DFT results

Within r²SCAN and PBEsol+U, CrPTe (space group P2$_1$3, #198) is found to have a static dielectric constant ε$_0$ of 20.8.

hexagonal antiperovskite Ba$_3$SbN was studied in r²SCAN and r²SCAN+rVV10, where its static dielectric constant ε$_0$ equals 32.5.

Within DFT-r2SCAN, CaP4 (space group P21/c) is found to have a static dielectric constant ε$_0$ of 11.0.

argutite (GeO$_2$) (-1% [110] uniaxial strain) was studied in DFT-PBEsol, where its static dielectric constant ε$_0$ equals 13.6. Experiment gives unstrained GeO2 (P42/mnm) a static permittivity of 14.5 (single crystal, in the basal plane, infrared reflectance).

calcite-type AlBO$_3$ (space group R-3c, #167) was studied in DFT-r2SCAN, where its static dielectric constant ε$_0$ equals 8.2.

Within r²SCAN and HSE06, ScGdO$_3$ (space group R-3, #148) is found to have a static dielectric constant ε$_0$ of 18.3. As measured, ScGdO3 (orthorhombic perovskite, Pnma) has a static permittivity of 21 (single crystal, 298 K).

Zn3BeS4 (space group P-43m) was studied in DFT-r2SCAN, where its static dielectric constant ε$_0$ equals 8.3.

Within DFT-r2SCAN, CaSiAs$_2$ (space group I-42d, #122) is found to have a static dielectric constant ε$_0$ of 24.7.

jervisite (ScNaSi$_2$O$_6$) was studied in DFT-r2SCAN, where its static dielectric constant ε$_0$ equals 8.1.

Ca3PbS4 (space group P4/mmm) (at 8 GPa) was studied in DFT-r2SCAN (remark: doubtful), where its static dielectric constant ε$_0$ equals 16.6.

Na$_4$SiGeO$_6$ (space group Cm, #8) (1/1 superlattice) was studied in SOGGA, where its static dielectric constant ε$_0$ equals 5.8.

Cd4BeTe5 (space group I-4) was studied in HSEsol, where its static dielectric constant ε$_0$ equals 9.9.

CuSbS$_3$ (space group R-3, #148) was studied in r²SCAN and r²SCAN+rVV10, where its static dielectric constant ε$_0$ equals 15.7.

SmSr$_2$SbO$_6$ (space group P2$_1$/c, #14) was studied in DFT-r2SCAN, where its static dielectric constant ε$_0$ equals 17.1. When SmSr2SbO6 (tetragonal) is measured, the static permittivity is 11 (at 1 MHz).

Cd4Al6O12Te (space group I-43m) was studied in DFT-r2SCAN, where its static dielectric constant ε$_0$ equals 7.0.

ilmenite-type MnSnO3 (space group R-3) was studied in r²SCAN+U and HSE06, where its static dielectric constant ε$_0$ equals 12.1.

AgRb$_2$CsF$_4$ (space group Imm2, #44) was studied in DFT-r2SCAN, where its static dielectric constant ε$_0$ equals 7.2.

Ti$_6$Sr$_2$O$_{13}$ (space group C2/m, #12) was studied in r²SCAN+U and HSE06, where its static dielectric constant ε$_0$ equals 39.7.

hexagonal LiO (shear strain of +1.5% between the [0001] and [11-20] directions) was studied in DFT-r2SCAN, where its static dielectric constant ε$_0$ equals 8.7.

olivine Fe$_2$GeS$_4$ was studied in r²SCAN and HSE06, where its static dielectric constant ε$_0$ equals 11.7.

Zn$_2$SrN$_2$ (space group P-3m1, #164) was studied in DFT-PBEsol (remark: doubtful), where its static dielectric constant ε$_0$ equals 24.6.

La(HCO$_2$)$_3$ (space group R3m, #160) was studied in DFT-r2SCAN, where its static dielectric constant ε$_0$ equals 7.5.

CdHgS$_2$ (space group R3m, #160) was studied in r²SCAN and r²SCAN+rVV10, where its static dielectric constant ε$_0$ equals 14.6.

half-Heusler BiRhZr was studied in DFT-r2SCAN (remark: doubtful), where its static dielectric constant ε$_0$ equals 24.2.

Within DFT-r2SCAN, CuBa$_2$O$_2$Cl (space group R-3m, #166) is found to have a static dielectric constant ε$_0$ of 8.3.

AgYBaTe$_3$ (space group P2$_1$/m, #11) was studied in r²SCAN and r²SCAN+rVV10, where its static dielectric constant ε$_0$ equals 14.0.

LaOSe (space group Cmce) was studied in DFT-r2SCAN, where its static dielectric constant ε$_0$ equals 17.3.

TiCu$_2$BaO$_3$Se (space group P1, #1) was studied in r²SCAN+D3(BJ)-ATM, where its static dielectric constant ε$_0$ equals 11.1.

NbCsNa$_2$O$_4$ (space group I-42m, #121) (at the lattice parameters of Na$_2$TlNbO$_4$) was studied in DFT-PBEsol, where its static dielectric constant ε$_0$ equals 6.5.

InBa$_2$KBr$_6$ (space group R3, #146) was studied in DFT-r2SCAN, where its static dielectric constant ε$_0$ equals 8.2.

MoN2 (space group P-6m2) was studied in DFT-r2SCAN, where its static dielectric constant ε$_0$ equals 14.9.

Within DFT-r2SCAN, CdSbS$_2$Br (space group C2/m, #12) is found to have a static dielectric constant ε$_0$ of 34.6.